Computed values

Q: What does HSE06 give for ScAu₃ (I4/mmm)?
A: The calculated E_gap is 0.00 eV.

Task: estimate the HSE06 result for C₆H₆LaNO₈S (P-1).
Answer: calculated E_gap 4.11 eV

Q: What does PBE0 give for layered perovskite Rb₂MgF₄?
A: The calculated E_gap is 9.24 eV.

Task: estimate the HSE06 result for BaCuSeF (P4/nmm).
Answer: calculated E_gap 2.54 eV
When it is measured, the band gap is 3.0 eV (P4/nmm, 298 K, bulk, undoped).

Q: What does HSE06 give for LiNpSb₂O₈ (Cmmm)?
A: The calculated E_gap is 2.86 eV.

Q: What does PBEsol+DMFT give for Sc2VPd3 (P2/m)?
A: The calculated E_gap is 0.00 eV.

Q: What does PBEsol+DMFT give for H₄MnAs₃NS₆ (R3) (+2.25% equibiaxial strain in (0001))?
A: The calculated E_gap is 2.70 eV.
Experiment gives unstrained H4MnAs3NS6 (R3) a band gap of 2.08 eV (optical absorption edge).

Q: What does r2SCAN give for Ba2Mg6Al (C2/m)?
A: The calculated E_gap is 0.00 eV.

Task: estimate the HSE06 with spin-orbit coupling result for cubic vacancy-ordered double perovskite Rb₂TeI₆ (after r2SCAN+rVV10 structural relaxation).
Answer: calculated E_gap 1.50 eV
In the lab, Rb2TeI6 (P4/mnc) shows an optical gap of 1.43 eV (optical).

Q: What does HSE12s give for a (110) slab of GaTaO₄ (C2/m) (d_slab = 3.6 Å)?
A: The calculated E_gap is 5.52 eV.
Measurements on bulk GaTaO4 (P2/c) find a band gap of 4.61 eV (powder, diffuse reflectance).

Q: What does HSE06 give for Na₂ZnSbH (P2₁/m)?
A: The calculated E_gap is 2.00 eV.

Q: What does QSGW give for chalcopyrite LiInTe₂ (after r2SCAN+rVV10 structural relaxation)?
A: The calculated E_gap is 3.11 eV.
In experiments on it, the band gap is 1.46 eV (chalcopyrite).

Q: What does HSE06 give for Mg₃S₂Se (Cm)?
A: The calculated E_gap is 4.00 eV.

Q: What does r2SCAN give for U₂Ti₃Si₄ (P2₁/c)?
A: The calculated E_gap is 0.00 eV.

Task: estimate the HSE06 result for C₂H₁₂B₂N₂ (P2₁/c).
Answer: calculated E_gap 7.61 eV

Task: estimate the HSE06 result for Na₄Zn₃V₃O₁₂Cl (R3c).
Answer: calculated E_gap 4.95 eV

Q: What does HSE06 give for the (100) surface of Ag2Sn (I4/mmm) (7.3 Å film)?
A: The calculated E_gap is 0.00 eV.

Task: estimate the r2SCAN result for Ti₂AuGa (P4/mmm).
Answer: calculated E_gap 0.00 eV

Task: estimate the DD-RSH-CAM result for wurtz-kesterite Cu₂ZnSiS₄ (+2% axial strain along [100] at fixed cross-section).
Answer: calculated E_gap 3.57 eV
Measurements on unstrained Cu2ZnSiS4 (phase not stated) find an optical gap of 3.25 eV (300 K, unpolarized light, optical absorption).

Q: What does PBE0 give for Ag4Cd2Si2SeSTe6 (P1)?
A: The calculated E_gap is 1.66 eV.

Q: What does HSE06 give for Y4Zn4AlPb (P4/m)?
A: The calculated E_gap is 0.00 eV.

Q: What does HSE06 give for CuBiHfS₄ (Imma)?
A: The calculated E_gap is 1.25 eV.

Task: estimate the GW (G0W0 from r2SCAN) result for Mg₂P₂Se₆ (R-3).
Answer: calculated E_gap 3.61 eV

Task: estimate the r2SCAN0 result for marcasite-type OsSb₂ (structure from r2SCAN relaxation).
Answer: calculated E_gap 1.60 eV
In the lab, OsSb2 (Pnnm) shows a band gap of 0.2 eV.

Task: estimate the HSE06 result for ordered Cd₀.₅Zn₀.₅S (I-42d).
Answer: calculated E_gap 2.60 eV

Task: estimate the HSE06 result for Ba3ScIr2O9 (P-3m1).
Answer: calculated E_gap 0.42 eV

Task: estimate the LDA result for LiZn₂GaS₄ (I-42m) (under 10 GPa pressure).
Answer: calculated E_gap 2.90 eV

Q: What does HSE06 give for Sn₂Ge₄Se₂Te₃S (Cm)?
A: The calculated E_gap is 0.44 eV.

Q: What does HSE06 give for a (11-20) slab of WAlN₂ (P3m1) (d_slab = 4.5 Å)?
A: The calculated E_gap is 0.45 eV.

Q: What does HSE06 give for half-Heusler ScPtSb (F-43m)?
A: The calculated E_gap is 0.94 eV.

Q: What does HSE06 give for Cs₂TiSe₄ (C2/m)?
A: The calculated E_gap is 2.50 eV.

Q: What does LDA give for Sr₂CdSb₂ (Cmc2₁) (under uniaxial strain of +1% in the [001] direction)?
A: The calculated E_gap is 0.55 eV.